First-principles data

We ran HSE06 on Nb3Ba7O15 in No. 1 and found that its electronic dielectric constant is 3.96, its refractive index n is 1.99, its birefringence magnitude is 0.088, its normal-incidence reflectivity from ε∞ is 0.109 and its optical polarizability is 49.4 Å³ per formula unit. When 4H-SiC is calculated with HSE06, the electronic dielectric constant is 6.47, the refractive index n is 2.54, the birefringence magnitude is 0.044, the normal-incidence reflectivity from ε∞ is 0.190 and the optical polarizability is 3.18 Å³ per formula unit. In the lab, SiC (P63mc) shows an electronic permittivity of 6.56 (4H, in the basal plane) and a refractive index of 2.64 (4H, at 600 nm). In the lab, SiC (4-layer polytype, P63mc) shows a size of the birefringence of 0.0543 (doped, at 584 nm, interference fringes in a prism). When Zn4Se3S in R3m is calculated with r²SCAN, the electronic dielectric constant is 6.16, the ionic contribution to the dielectric constant is 3.14, the refractive index n is 2.48, the birefringence magnitude is 0.006, the normal-incidence reflectivity from ε∞ is 0.181 and the optical polarizability is 26.5 Å³ per formula unit. When Sr3SbAs in Pmmn is calculated with HSE06, the electronic dielectric constant is 7.69, the refractive index n is 2.77, the birefringence magnitude is 0.058, the normal-incidence reflectivity from ε∞ is 0.221 and the optical polarizability is 29.0 Å³ per formula unit. When IrY2O6 in No. 136 is calculated with HSE06, the electronic dielectric constant is 5.58, the refractive index n is 2.36, the birefringence magnitude is 0.029, the normal-incidence reflectivity from ε∞ is 0.164 and the optical polarizability is 17.5 Å³ per formula unit. When alpha-V2Cu2O7 is calculated with PBEsol+U, the electronic dielectric constant is 5.18, the ionic contribution to the dielectric constant is 9.03, the refractive index n is 2.28, the birefringence magnitude is 0.178, the normal-incidence reflectivity from ε∞ is 0.152 and the optical polarizability is 19.7 Å³ per formula unit. Measurements on V2Cu2O7 (β, C2/c) find a refractive index of 2.055 (at 589 nm). We ran HSE06 on ZnAg2SrF8 in No. 2 and found that its electronic dielectric constant is 2.71, its refractive index n is 1.65, its birefringence magnitude is 0.238, its normal-incidence reflectivity from ε∞ is 0.060 and its optical polarizability is 14.7 Å³ per formula unit. We ran r²SCAN on HgZnS2 in Cm and found that its electronic dielectric constant is 7.09, its ionic contribution to the dielectric constant is 7.30, its refractive index n is 2.66, its birefringence magnitude is 0.052, its normal-incidence reflectivity from ε∞ is 0.206 and its optical polarizability is 14.4 Å³ per formula unit. When MoSrF5 in No. 15 is calculated with HSE06, the electronic dielectric constant is 2.13, the refractive index n is 1.46, the birefringence magnitude is 0.012, the normal-incidence reflectivity from ε∞ is 0.035 and the optical polarizability is 8.02 Å³ per formula unit. We ran HSE06 on EuHBr in No. 129 and found that its electronic dielectric constant is 4.28, its refractive index n is 2.07, its birefringence magnitude is 0.018, its normal-incidence reflectivity from ε∞ is 0.121 and its optical polarizability is 7.76 Å³ per formula unit. When CdHgO2 in No. 166 is calculated with HSE06, the electronic dielectric constant is 4.57, the refractive index n is 2.14, the birefringence magnitude is 0.342, the normal-incidence reflectivity from ε∞ is 0.131 and the optical polarizability is 8.52 Å³ per formula unit. We ran HSE06 on CoZnCa3O6 in No. 15 and found that its electronic dielectric constant is 4.48, its refractive index n is 2.12, its birefringence magnitude is 0.140, its normal-incidence reflectivity from ε∞ is 0.128 and its optical polarizability is 16.0 Å³ per formula unit. We ran HSE06 on 3R-ScAgO2 and found that its electronic dielectric constant is 4.80, its refractive index n is 2.19, its birefringence magnitude is 0.083, its normal-incidence reflectivity from ε∞ is 0.139 and its optical polarizability is 7.35 Å³ per formula unit. We ran HSE06 on HfSiO4 in I41/amd and found that its electronic dielectric constant is 3.53, its frequency of the lowest-lying optic mode at the zone centre is 150 cm^-1 and its highest optical phonon frequency for q → 0 including the nonanalytic term is 1118 cm^-1. In experiments on HfSiO4 (phase not stated), the electronic permittivity is 3.8. When Na3WO4Cl in P4/nmm is calculated with HSE06, the electronic dielectric constant is 2.49, the refractive index n is 1.58, the birefringence magnitude is 0.001, the normal-incidence reflectivity from ε∞ is 0.050 and the optical polarizability is 11.7 Å³ per formula unit.